Simulation summary

formula & space group & system & theory & remark & calculated band gap [eV] & experimental value \\
\hline
B$_{12}$Cu$_2$Na$_2$O$_{21}$ & #15 & - & HSE06 & - & 4.57 & - \\
IrAlCl6 & C2/m, No. 12 & in the unit cell of CoAlCl6 & HSE06 & - & 3.58 & - \\
CoSiTa & #62 & - & HSE06 & - & 0.00 & - \\
Cu$_4$SSb$_4$Se$_3$Te$_4$ & #6 & -3% biaxial (001) strain at constant perpendicular cell length & rev-vdW-DF2 & - & 0.35 & - \\
C$_{18}$H$_{14}$O$_2$Se$_2$ & #2 & - & HSEsol & - & 1.13 & - \\
C$_8$CePa$_4$Y$_3$ & #166 & - & HSE06 & - & 0.00 & - \\
HfGeSi2O8 & P3 & - & HSE06@PBE & - & 6.43 & - \\
SnSi3 & R-3m & - & rev-vdW-DF2 & doubtful: the gap is so narrow that the bands may be crossed or inverted & 0.14 & - \\
AlNiSb & #216 & - & r2SCAN+rVV10 & - & 0.00 & - \\
O$_2$S$_3$SeTe$_2$Zn$_8$ & #25 & - & GGA-PBEsol & - & 0.00 & - \\
FrO$_4$Rb$_2$Ta & #121 & ε$_{biax}$ = +1% in the (001) plane & r²SCAN & - & 3.90 & - \\
Fr$_2$S$_3$U & #12 & - & HSE06 & - & 2.47 & - \\
BI$_3$ & #176 & - & r²SCAN & - & 3.05 & - \\
AgZnInTe3 & I-42d & - & HSE06 & - & 1.23 & - \\
Ni$_2$Si & #225 & keeping the Ir$_2$Si lattice & PBEsol+DMFT & - & 0.00 & unstrained Ni2Si (Pnma): band gap = 0 eV (metallic, no gap) \\
BaCl$_8$Li$_2$Tc & #2 & - & HSE06 & - & 2.99 & - \\
RhSiV & #62 & - & HSE06 & - & 0.00 & - \\
Cl$_4$H$_{18}$N$_6$O$_8$RbRu & #148 & - & r2SCAN+rVV10 & - & 0.95 & - \\
Ba3Ti3O6(BO3)2 & P-62m & - & HSE06 & - & 3.73 & - \\
AgMgO$_4$P & #63 & - & HSE06 & - & 3.71 & - \\
CaHfN$_2$ & #129 & - & HSE06 & - & 2.86 & - \\
Ga$_3$Pt$_5$ & #51 & - & r²SCAN & - & 0.00 & - \\
Mg$_4$O$_5$W & #87 & - & r2SCAN+U & - & 0.99 & - \\
AgCu2AsSe4 & I-42m & - & HSE06+D3 & - & 0.69 & - \\
BaFe$_4$O$_{12}$Sb$_2$ & #87 & - & HSE06 & - & 3.57 & - \\
chalcopyrite MgSiP2 & I-42d & - & HSE06 & - & 2.00 & band gap = 2.2 eV \\
orthorhombic CdCu$_2$GeS$_4$ & - & - & r²SCAN & - & 0.81 & band gap = 2.05 eV (orthorhombic) \\
AsK$_2$NbO$_6$ & #225 & - & vdW-DF3-opt1 & - & 1.77 & - \\
AsBiTi$_2$Zr$_2$ & #107 & - & r²SCAN & - & 0.00 & - \\
NaCu2PdCl6 & R-3 & - & HSE06 & - & 0.00 & - \\
Ac$_2$O$_6$Ru & #14 & - & HSE06 & - & 1.18 & - \\
Os$_3$Ta & #221 & - & r²SCAN & - & 0.00 & - \\